{"compound": "tetragonal Y2Ru5ZnB2", "space_group": "P4/mbm", "method": "DFT (r2SCAN)", "calculated VBM–CBM gap [eV]": 0.00}
{"compound": "hexagonal YNiAs", "space_group": "P-6m2", "method": "HISS", "calculated VBM–CBM gap [eV]": 0.00}
{"compound": "hexagonal VW2CN2", "space_group": "P-6m2", "system": "(11-20) surface plane, thickness t = 4.3 Å", "method": "DFT (r2SCAN)", "calculated VBM–CBM gap [eV]": 0.00}
{"compound": "trigonal PdNi2", "space_group": "P-3m1", "system": "ε_biax = +1.5% in the (0001) plane, all other strains zero", "method": "rMS-RPBEl", "calculated VBM–CBM gap [eV]": 0.00}
{"compound": "monoclinic Ca3InP", "space_group": "C2/m", "method": "hybrid DFT (HSE06)", "calculated VBM–CBM gap [eV]": 0.00}
{"compound": "post-perovskite calcium stannate", "method": "DFT (LDA)", "calculated VBM–CBM gap [eV]": 2.66, "experimental value": "CaSnO3 (Pnma): band gap = 4.4 eV (powder, diffuse reflectance)"}
{"compound": "RhCo3Zn4", "space_group": "P4/mmm", "system": "on the lattice of RhPt3Zn4", "method": "hybrid DFT (HSE06)", "remark": "doubtful: the cell isn't fully relaxed", "calculated VBM–CBM gap [eV]": 0.00}
{"compound": "tetragonal FeRhSi2", "space_group": "P4/mmm", "method": "hybrid DFT (HSE06)", "calculated VBM–CBM gap [eV]": 0.00}
{"compound": "monoclinic Tl4YCl7", "space_group": "C2/m", "method": "hybrid DFT (HSE06)", "calculated VBM–CBM gap [eV]": 3.90}
{"compound": "K3AcU2Te6", "space_group": "C2/m", "method": "hybrid DFT (HSE06)", "calculated VBM–CBM gap [eV]": 0.93}
{"compound": "trigonal YCr(PO4)2", "space_group": "P-3m1", "method": "r2SCAN+U", "calculated VBM–CBM gap [eV]": 3.58}
{"compound": "hexagonal TiCoGe", "space_group": "P6_3/mmc", "method": "hybrid DFT (HSE06)", "calculated VBM–CBM gap [eV]": 0.00}
{"compound": "tetragonal LiZn2AlO4", "space_group": "I-42m", "method": "hybrid DFT (HSE06)", "calculated VBM–CBM gap [eV]": 4.30}
{"compound": "triclinic C12H8O10P2W2", "space_group": "P-1", "method": "hybrid DFT (HSE06)", "calculated VBM–CBM gap [eV]": 3.56}
{"compound": "CdZn5O6", "space_group": "P31m", "system": "on the lattice of MgZn5O6", "method": "hybrid DFT (HSE06)", "calculated VBM–CBM gap [eV]": 2.20}
{"compound": "β-gallium oxide", "space_group": "C2/m", "system": "with r2SCAN cell and atomic positions", "method": "hybrid DFT (HSE06)", "calculated VBM–CBM gap [eV]": 4.17, "experimental value": "band gap = 4.6 eV (beta, monoclinic, powder, 300 K, diffuse reflectance)"}
{"compound": "monoclinic Y2TeSe2", "space_group": "C2/m", "method": "DFT (PBEsol)", "calculated VBM–CBM gap [eV]": 0.41}
{"compound": "monoclinic CsK2InO3", "space_group": "C2/m", "method": "hybrid DFT (HSE06)", "calculated VBM–CBM gap [eV]": 3.55}
{"compound": "Be3ZnSTe3", "space_group": "R3m", "method": "DFT (PBEsol)", "calculated VBM–CBM gap [eV]": 1.70}
{"compound": "tetragonal NiAl4", "space_group": "I4/m", "method": "HSE12s", "calculated VBM–CBM gap [eV]": 0.00}
{"compound": "monoclinic C5H5N3O4", "space_group": "P2_1/c", "method": "r2SCAN+rVV10", "calculated VBM–CBM gap [eV]": 3.07}
{"compound": "rhombohedral SrNiF6", "space_group": "R-3", "method": "M06-SX", "calculated VBM–CBM gap [eV]": 5.21}
{"compound": "Sr3MgGe2O8", "space_group": "P-3m1", "method": "hybrid DFT (HSE06)", "calculated VBM–CBM gap [eV]": 5.65}
{"compound": "MnV2B4", "space_group": "Immm", "system": "on the lattice of MnFe2B4", "method": "hybrid DFT (HSE06)", "calculated VBM–CBM gap [eV]": 0.00}
{"compound": "CaNi2Si2", "space_group": "P4/nmm", "method": "DFT (r2SCAN)", "calculated VBM–CBM gap [eV]": 0.00}
{"compound": "orthorhombic ZnAlON", "space_group": "Pna2_1", "method": "r2SCANh", "calculated VBM–CBM gap [eV]": 3.47}
{"compound": "rhombohedral BaCaIn4Bi2Sb2", "space_group": "R-3m", "method": "r2SCAN+rVV10", "calculated VBM–CBM gap [eV]": 0.00}
{"compound": "tetragonal Mo4SiB", "space_group": "P4/mcc", "method": "DFT (r2SCAN)", "calculated VBM–CBM gap [eV]": 0.00}
{"compound": "Mo3WTe8", "space_group": "Imm2", "method": "r2SCANh", "calculated VBM–CBM gap [eV]": 1.33}
{"compound": "tetragonal Mg2Ru2Sn", "space_group": "P4/mbm", "method": "DFT (r2SCAN)", "calculated VBM–CBM gap [eV]": 0.00}
{"compound": "orthorhombic Ba5Sc6O14", "space_group": "Cmc2_1", "method": "hybrid DFT (HSE06)", "calculated VBM–CBM gap [eV]": 5.06}
{"compound": "monoclinic Ba3Al2N4", "space_group": "C2/c", "method": "DFT (r2SCAN)", "calculated VBM–CBM gap [eV]": 1.64}